First-principles data

With HSE06, we obtain for RuSi$_2$ [Cmce] a calculated VBM–CBM gap of 1.1 eV. With PBEsol, we obtain for Pb$_2$SSe [P3m1] a heat of formation of -0.4 eV atom⁻¹. With HSE06, we obtain for CdNaKTe$_2$ [P3m1] a calculated direct gap E$_g$^dir of 1.41 eV. In the lab, Ti (P63/mmc) shows a volume of 17.64 Å³/atom (diffraction). With vdW-DF, we obtain for Ti [Fm-3m] a volume per atom of 18 Å³ per atom. Experimentally, TaC (Fm-3m) has a volume of 11.04 Å³/atom (diffraction). With r2SCAN, we obtain for TaC [P63/mmc] a volume per atom of 11 Å³ per atom. With r2SCAN, we obtain for D022 NbAl3 [I4/mmm] (remark: doubtful) a bulk resistivity at room temperature of 22 μΩ-cm. Calculations on GeTiO$_4$ [Cmmm] with PBE (remark: doubtful) yield a static ε$_r$ of 149. Calculations on Ge$_2$As$_2$Te$_5$ [P-3m1] with r²SCAN+D4 yield a heat of formation of 0.0 eV atom⁻¹. Calculations on ThCH [P-3m1] with r²SCAN+rVV10 yield a magnetization M of 0.0 μB per atom. With PBE0, we obtain for InKGe$_2$O$_6$ [C2/c] an E$_g$^PBE0 of 5.10 eV. Calculations on Mg4TlAg3 [Im-3m] with PET-OMAD-S (machine-learned potential) yield a heat of formation of -0.2 eV atom⁻¹. With G0W0@r²SCAN (with r²SCAN's spin-orbit coupling added), we obtain for Ta$_2$BaO$_6$ [P4/mmm] a calculated direct bandgap E$_g$,dir (G0W0 with SOC) of 4.23 eV and a calculated difference between the direct and fundamental band gaps (G0W0+SOC) of 0.35 eV. With r²SCAN+rVV10, we obtain for SnYLi [P6$_3$mc] a magnetization M of 0.0 μB per atom. With r2SCAN, we obtain for Ba$_4$P$_2$O [I4/mmm] a magnetization M of 0.0 μB per atom. With r²SCAN+rVV10, we obtain for Cs3KHgSe3 [P31c] an energy above the convex hull of competing phases of 37 meV/atom. With PBE, we obtain for Fe2WO6 [I41/amd] a max. atomic moment of 3.15 Bohr magnetons, a magnetisation μ$_{0M}$ of 0.00 T and an energetic preference for ferromagnetism over the lowest-lying alternative ordering of -604 meV per magnetic atom.